Calculations on antifluorite Li2Se (Fm-3m) with PBE0 yield a calculated smallest direct gap of 5.174 eV.
With HSE06, we obtain for K₄Sn₅ (I4mm, No. 107) a calculated smallest direct gap of 0.38 eV.
Calculations on A-site-ordered perovskite NaCu₃V₄O₁₂ with r2SCAN yield a mass per unit volume of 5.37 g/cm3, an energy of cohesion of 5.31 eV/atom and a N(EF) of 0.24 per eV per atom.
With r2SCAN, we obtain for half-Heusler titanium cobalt antimonide (F4̄3m, No. 216) an average volume per atom of 16.7 Å3/atom.
Calculations on SrCa₃F₈ (Pm3̄m, No. 221) with PBEsol yield a mass per unit volume of 3.561 g/cm3, an average nearest-neighbour interatomic distance of 2.376 Å, an a-axis length of 5.516 Å, an average distance d_avg from Ca to the 8 nearest atoms of 2.370 Å and an average distance d_avg from Sr to the 8 nearest atoms of 2.446 Å.
As measured, Cu2O(SO4) (C2/m) has a formation enthalpy of -917 kJ/mol, or -1.188 eV/atom (powder, 298.15 K, HCl solution calorimetry). With r²SCAN+rVV10, we obtain for copper oxysulfate (Cu₂O(SO₄)) (P1̄, No. 2) an E_form of -1.12 eV/atom.
With PBE, we obtain for Pr₂Zn₁₇ (R3̄m, No. 166) a mass per unit volume of 7.33 g/cm3, an energy relative to competing phases of -6 meV atom⁻¹ and a N(EF) of 0.23 per eV per atom.
Calculations on B₂NAs (P4̄m2, No. 115) (+2% biaxial strain in the (001) plane) with GFN1-xTB (tight binding) yield an E_strained − E_unstrained of 9.966 meV atom⁻¹ and a mean in-plane stress (negative in compression) of 8.055 GPa.
With r2SCAN, we obtain for Ta₃NbC₄ (Pm3̄m, No. 221) an E_form of -0.73 eV/atom.
With r2SCAN, we obtain for CaTiVO5 (Pmn21) an E_form of -3.15 eV/atom.
Calculations on Hf₃Rh₃BiSb₂ (P3m1, No. 156) with r²SCAN+D4 yield a mass per unit volume of 11.55 g/cm3 and an energy relative to competing phases of 1 meV atom⁻¹.
With PBEsol, we obtain for W2Ag (P-3m1) an E_form of 0.54 eV/atom.
Calculations on CaPt₅ (P6/mmm, No. 191) (-2% biaxial strain in the (11-20) plane) with PET-OMat-S (machine-learned potential) yield an E_strained − E_unstrained of 13.47 meV atom⁻¹ and a mean in-plane stress (negative in compression) of -5.845 GPa.
Calculations on Li₁₅Cu₈Sn₆ (R3̄m, No. 166) with r2SCAN yield a mass per unit volume of 4.94 g/cm3, an energy relative to competing phases of 58 meV atom⁻¹, an energy of cohesion of 2.83 eV/atom and a N(EF) of 0.19 per eV per atom.
With r²SCANh, we obtain for Cd₃BeS₄ (P4̄3m, No. 215) an average volume per atom of 28.8 Å3/atom.
Calculations on KCoCl₄ (I4₁/a, No. 88) (double counting: fixed, kelvin: 600) with PBEsol+DMFT at 600 K with a fixed double counting yield a proportion of states on the magnetic ions at the poorer edge of the DMFT band gap, defined as 0 if the gap is absent or set by a broad band of 0.0 %.